CoCu [P-6m2] / DFT-PBEsol / density of states within about 0.2 eV of the Fermi energy 1.035 states/eV per atom / ⟨vF⟩ 3.121 10⁵ m/s / spin polarization ratio near the Fermi energy -67.29 % / maximum local spin moment 1.619 μ_B
Zn₃HgRh₂U₃ [#189] / PET-OMat, Reuss's bound at 300 K, on a structure that the potential relaxed and DFT didn't / bulk modulus in the Reuss approximation at 300 K computed with a machine-learned force field 101 GPa
WS₂ (tungsten disulfide), ultrathin sheet, bilayer, 180° twist, S on top of W / r2SCAN+rVV10 / binding energy per unit area between the two layers 0.342 J m⁻²
BiHgNa₂ [#225] / r2SCAN+rVV10 / density ρ 7.41 g/cm³ / energy relative to competing phases 62 meV per atom / atomization energy per atom 1.70 eV/atom / total density of states (TDOS) at EF 0.39 per eV per atom
γ-Sr₂GeSe₄ / r2SCAN+rVV10 / density ρ 4.66 g/cm³ / energy relative to competing phases -12 meV per atom / atomization energy per atom 4.19 eV/atom [experiment: density = 4.66 g/cm³ (orthorhombic, calculated from lattice parameters)]
AlZnYbH [#129] / DFT-PBE / ΔEf -0.4 eV/atom
hexagonal cadmium telluride [#186] / DFT-PBEsol / min. optical phonon freq. at Γ (imag. as negative) 27.47 1/cm / lattice thermal conductivity at 300 K, averaged over x, y and z 5.212 W/(m K) / basal-plane (⊥ c) lattice thermal conductivity at T = 300 K 5.044 W/(m K) / κl,avg (300 K, no isotope scattering) 5.295 W/(m K) [experiment: CdTe (F-43m): thermal conductivity = 5.222 W/(m K) (295 K, photopyroelectric diffusivity and effusivity), thermal conductivity = 7.5 W/(m K) (300 K)]
Al₂ZnCa [#63] / DFT-r2SCAN / magnetization M 0.0 μB/atom
Co₂Cs₂O₅ [#155] / r2SCAN+U / density ρ 3.84 g/cm³ / energy relative to competing phases 82 meV per atom
hexagonal lanthana [#164], at 4 GPa / PET-OMAD-S (machine-learned potential) (remark: doubtful: it relaxed to a cell whose proportions differ from the given one's by over 8%) / min. optical phonon freq. at Γ (imag. as negative) 115.1 1/cm
Cs2CdH4 [I-4m2] / r2SCAN+rVV10 / magnetization M 0.0 μB/atom
CrAgP₂Se₆ [#5] / r2SCAN+rVV10 / site magnetic moment (max.) 2.92 μ_B / Js 0.15 T / energy gain of the FM state over the most stable alternative spin configuration 0.0 meV per magnetic atom